r²SCAN+rVV10 gives Fm-3m NiSi2(110) on Ia-3 Gd2O3(110) (remark: this method failed a lab check: work of separation) a work of separation of 1.43 J/m².
r²SCAN predicts that Pd6SnB2 [C2/m] has a states at the Fermi level per eV per atom of its element (Pd 4d) of 0.20, a states at the Fermi level per eV per atom of its element (Sn 5s) of 0.10, a states at the Fermi level per eV per atom of its element (Sn 5p) of 0.36 and a states at the Fermi level per eV per atom of its element (B 2p) of 0.23.
r²SCAN predicts that Ba3UN4 [Fmm2] has an energy above hull of 0.0 meV/atom, a cohesive energy of 4.94 eV/atom, a density of 7.03 g/cm³ and a formation energy with spin-orbit coupling of -1.121 eV/atom.
r²SCAN gives Tm2Pd2Pb [P4/mbm] a resistivity times mean free path along worst axis of 18.6 ×10⁻¹⁶ Ω m².
r²SCAN+rVV10 gives Ba3In4Bi4 [Immm] a shear modulus of 12 GPa and a Young's modulus of 31 GPa.
r²SCAN+D3(BJ) gives YTeBr [Pmmn] a formation energy of -1.98 eV/atom.
r²SCAN predicts that Ti3Ta2Ge3 [P63/mcm] has a shear modulus of 66.8 GPa, a Young's modulus of 175 GPa, a Poisson ratio of 0.31, a density of 9.01 g/cm³, a hydrostatic bulk modulus of 155 GPa and a universal anisotropy index of 0.82.
rVV10 predicts that C6H6BIO2 [P-1] (at 1.5 GPa) has a volume of 10.7 Å³/atom. Experimentally, C6H6BIO2 (P-1) at ambient pressure has a volume of 12.37 Å³/atom (193 K, diffraction).
r²SCAN+rVV10 shifted to the HSE06 gap gives C38H8F20Mo2N2O8 [P-1] a refractive index at 589 nm (at 28° from c) of 1.79, a refractive index at 589 nm (at 38° from b) of 2.29 and a refractive index at 589 nm (at 59° from b) of 2.78.
r²SCAN+U with 3 eV on Ti gives the (130) surface plane of Ti2O3 (titanium(III) oxide) [Immm] (on: cation, u: Ti 3) an adsorption energy of CO on a metal or metalloid ion of -0.68 eV.
r²SCAN predicts that the (0001) surface plane of NiTa3S6 [P6322] (terminated by a half-occupied layer of Ni, with 3 S beneath) has a surface energy of 0.52 J/m2.
r²SCAN predicts that ScTi2Co2 [P4/mbm] has an absorption of a small sphere in water (400 to 700 nm) of 11 μm²/μm³ and an absorption of a small sphere in water (700 to 1350 nm) of 4.1 μm²/μm³.